Simulation summary

formula & symmetry & system & method & remark & result & measured \\
\hline
amorphous Be0.5Si0.5O1.09N0.27/1L MoS2 insulator-semiconductor interface & - & - & r²SCAN with hybrid band edges & a learned potential made the glass; this method failed its lab check & conduction band discontinuity (insulator relative to the semiconductor) 2.766 eV & - \\
K3Ta3O6(BO3)2 & #189 & p-type conduction & r²SCAN with spin–orbit coupling & The holes are so heavy that they may hop rather than move in bands, which the calculation assumes & maximum PF/τ at 300 K 15 ×10¹⁰ W/(m K² s); maximum PF/τ at 600 K 23 ×10¹⁰ W/(m K² s); maximum PF/τ at 900 K 29 ×10¹⁰ W/(m K² s) & - \\
cubic cerium dioxide & - & - & r²SCAN shifted to the HSE06 gap & - & long-wavelength index of refraction 2.39; high-frequency dielectric constant ε∞ 5.74; refractive index at a wavelength of 589 nm 2.53; Abbe no. 13; direct absorption onset at α = 1 μm⁻¹ 3.69 eV; calculated onset–gap separation (E_onset − E_gap) 0.17 eV & refractive index 2.33, electronic permittivity 5.31 (single crystal, transmissivity and reflectivity) \\
Zr5CoRu4 & #123 & - & r²SCAN & - & E_f -0.63 eV/atom & - \\
MoCoP & P-62m & - & r²SCAN & - & DOS at EF 0.51 per eV per atom & - \\
VPd4Cu & #47 & - & r²SCAN & - & absolute value of the nuclear quadrupole coupling constant of copper 4.38 MHz; max. NQR freq. (Cu) 2.35 MHz & - \\
trinickel tetrasulfide (Ni3S4) & #12 & - & LDA & - & density of states within about 0.2 eV of the Fermi energy 0.547 states/eV per atom & - \\
Sc4PtSnO & Cmcm & - & r²SCAN & - & Sn 5p electron count per atom (filled states) 3.5; Sn 5p-band center vs. EF (occupied states) -2.31 eV; O 2p electron count per atom (filled states) 4.9; O 2p-band center vs. EF (occupied states) -6.43 eV & - \\
Ga4B2N4AsP & Cm & - & mBEEF & - & electron effective mass m* 0.22 m_0 & - \\
ScPt3Al2 & P63/mmc & (10-10) surface, 7.4 Å film & GAM & - & density of states within about 0.2 eV of the Fermi energy 0.694 states/eV per atom & - \\
PbIn2CrF8 & #2 & - & r²SCAN+U & - & Vzz(Cr) -0.81 ×10²¹ V/m²; electric field gradient asymmetry η at the chromium nucleus 0.82; absolute value of the nuclear quadrupole coupling constant of chromium 2.92 MHz; max. NQR freq. (Cr) 1.62 MHz & - \\
BaYCuTe2S & Cmcm & holes & r²SCAN with spin–orbit coupling & The undoped crystal's own electrons and holes change the coefficient by 10 μV/K or more up to 10¹⁹ per cm³ at 900 K, and the second set's often at heavier doping and lower temperature too. Those values hang on the gap, and on giving electrons and holes the same relaxation time. r2SCAN usually makes a gap too narrow. HSE06 gives these bands a gap of 1.06 eV & maximum PF/τ at 300 K 4.9 ×10¹⁰ W/(m K² s); maximum PF/τ at 600 K 15 ×10¹⁰ W/(m K² s); maximum PF/τ at 900 K 27 ×10¹⁰ W/(m K² s) & - \\
PbCl2 & P21/m & - & GGA-PBEsol & - & lowest Γ-point phonon frequency excluding acoustic modes (imaginary reported as negative) 40.36 cm⁻¹ & - \\
LaAu2(SO4)4 & C2/m & at 600 K & r²SCAN & - & third-order force as a percentage of the second-order force for classical thermal displacements 18; four-phonon scattering as a percentage of all scattering of heat-carrying phonons 29; 100 × κC/(κP + κC) 35 & - \\
Y2AgIn8 & P4/mmm & - & r²SCAN & - & average atomic basin volume of yttrium from Bader analysis 17.5 Å3; average atomic basin volume of silver from Bader analysis 21.1 Å3; average atomic basin volume of indium from Bader analysis 26.8 Å3 & - \\
Cu16NiGa15Se24S8 & #1 & - & r²SCAN & - & maximum on-site magnetic moment 1.28 μ_B; μ_0M_s 0.00 T; energy change from FM to the most stable non-FM ordering -15 meV per magnetic atom & - \\
BaAsO3 & #1 & - & r²SCAN & - & energy above the convex hull 81 meV atom⁻¹; cohesion energy 4.94 eV/atom; density ρ 4.67 g cm⁻³ & - \\
Ti3Ge & #223 & - & GGA-PBEsol & - & E_f -0.47 eV/atom & - \\
Cs5RbF6 & #12 & - & r²SCAN & - & hole effective mass mh* at 4° to the [10−1] axis 1.9 m_0; hole mass along the b-axis 3.4 m_0; hole effective mass mh* at 4° to the [101] axis 3.5 m_0 & - \\
Sr2CuAgSb2 & #187 & - & r²SCAN+rVV10 & - & Cu 3d electron count per atom (filled states) 9.9; band center ε_3d − E_VBM of occupied Cu states -3.27 eV; Ag 4d electron count per atom (filled states) 9.9; band center ε_4d − E_VBM of occupied Ag states -5.72 eV; Sb 5s electron count per atom (filled states) 1.7; band center ε_5s − E_VBM of occupied Sb states -10.04 eV & - \\
V2AuAl & #139 & - & r²SCAN & - & average atomic basin volume of vanadium from Bader analysis 11.9 Å3; average atomic basin volume of gold from Bader analysis 25.3 Å3; average atomic basin volume of aluminum from Bader analysis 10.3 Å3 & - \\
gadolinium diiodide (GdI2) & #160 & - & r²SCAN+rVV10 & - & electron effective mass m* 31.00 m_0 & - \\
Fe3PdO & Pm-3m & on the lattice of Fe3PdN & r²SCAN & - & density of states within about 0.2 eV of the Fermi energy 0.741 states/eV per atom; spin polarisation of the electronic states near the Fermi level -67.71 %; maximum local spin moment 2.788 μ_B & - \\
Cs4Sc3NpSe8 & #166 & - & r²SCAN+rVV10 & - & Np magnetic moment 3.67 μ_B & - \\
Sr6CuRu2O12 & #12 & - & r²SCAN and HSE06 & - & high-frequency dielectric constant ε∞ 4.93; ionic dielectric constant 13.2; refractive index n 2.22; refractive index anisotropy (Δn) 0.128; reflectance in the transparent region below the gap 0.143; electronic part of the polarisability (αel) 39.2 Å³ per formula unit & - \\
Fe4Rh & I4/mmm & - & r²SCAN & - & CIE L* 79; CIELAB red-green coordinate a* -3; color parameter b* 1; C* value in CIELAB color space 3 & - \\
Cs3KAu2As2 & #6 & - & r²SCAN+rVV10 & - & E_f -0.60 eV/atom & - \\
Na2GeO3 & Cmc21 & - & r²SCAN & signs depend on the cell's orientation & ionic contribution to the electro-optic coefficient r33 -0.98 pm/V; ionic contribution to the electro-optic coefficient r13 -0.22 pm/V; ionic contribution to the electro-optic coefficient r23 -0.14 pm/V; ionic contribution to the electro-optic coefficient r51 0.02 pm/V; ionic contribution to the electro-optic coefficient r42 0.13 pm/V & - \\
Sr3Al2N4 & #52 & - & r²SCAN & - & upper limit of the phonon spectrum 758 cm⁻¹; highest zone-centre LO frequency 758 cm⁻¹; centroid of the phonon DOS 342 cm⁻¹; Debye temp. (from avg. phonon frequency) 655 K; max. phononic bandgap width 0 cm⁻¹; energy of zero-point lattice vibrations 63.5 meV atom⁻¹ & - \\
SrCaPt2Al6 & Amm2 & - & r²SCAN & - & density ρ 5.585 g cm⁻³; mean NN distance 2.641 Å; a 6.087 Å; unit-cell edge length b 6.084 Å; unit-cell edge length c 10.91 Å; average distance between Sr and its 16 nearest neighbours 3.385 Å & - \\
MnNiRhAl & #216 & - & r²SCAN & - & Re εr at 633 nm wavelength -1.4; ε″(633 nm) 16 & - \\
(101) K3LiGe2Si2 surface & #62 & - & r²SCAN & may be polar & surface energy 0.34 J m⁻² & - \\